MACE-MPA-0 (machine-learned potential) gives W₂Nb intermetallic (P3̄m1, #164) (in the W₂Mo lattice) a softest optical mode frequency at q = 0 (negative if unstable) of 161.8 cm^-1. rev-vdW-DF2 gives LiPb₂Sn intermetallic (Fm3̄m, #225) a softest optical mode frequency at q = 0 (negative if unstable) of 47.66 cm^-1. GGA-PBEsol gives yttrium gallium nitride (YGaN₂) (P4̄m2, #115) a softest optical mode frequency at q = 0 (negative if unstable) of 161.9 cm^-1, an average electronic part of the relative permittivity of 7.191, a lattice thermal conductivity (κxx + κyy + κzz)/3 at 300 K of 21.09 W/mK, a basal-plane (⊥ c) lattice thermal conductivity at T = 300 K of 25.66 W/mK, a c-axis component of the lattice thermal conductivity tensor at 300 K of 11.96 W/mK and an isotropic average of the lattice thermal conductivity tensor at 300 K in the absence of isotopic disorder of 21.30 W/mK. Experiment gives NiLuSb (F-43m) a thermal conductivity of 5.9 W/(m K) (polycrystal, 300 K, less the electrons' part, laser flash). PET-OMat-S (machine-learned potential) predicts that MgAgAs-type NiLuSb has a softest optical mode frequency at q = 0 (negative if unstable) of 155.3 cm^-1, a lattice thermal conductivity (κxx + κyy + κzz)/3 at 300 K of 10.71 W/mK and an isotropic average of the lattice thermal conductivity tensor at 300 K in the absence of isotopic disorder of 10.90 W/mK. r²SCAN predicts that Zr2RuN (P63/mmc) has a softest optical mode frequency at q = 0 (negative if unstable) of 50.52 cm^-1. GGA-PBEsol gives tantalum boride (TaB₂) (P6/mmm, #191) (in the HfB₂ lattice) a softest optical mode frequency at q = 0 (negative if unstable) of 351.9 cm^-1. PET-OMat-S (machine-learned potential) gives tungsten palladium silicide (WPdSi) (F4̄3m, #216) a softest optical mode frequency at q = 0 (negative if unstable) of 159.5 cm^-1. GGA-PBEsol gives NaInO2 (R-3m) (+1% uniaxial strain along [0001]) a softest optical mode frequency at q = 0 (negative if unstable) of 141.6 cm^-1, a lattice thermal conductivity (κxx + κyy + κzz)/3 at 300 K of 9.739 W/mK, a basal-plane (⊥ c) lattice thermal conductivity at T = 300 K of 12.48 W/mK and an isotropic average of the lattice thermal conductivity tensor at 300 K in the absence of isotopic disorder of 9.749 W/mK.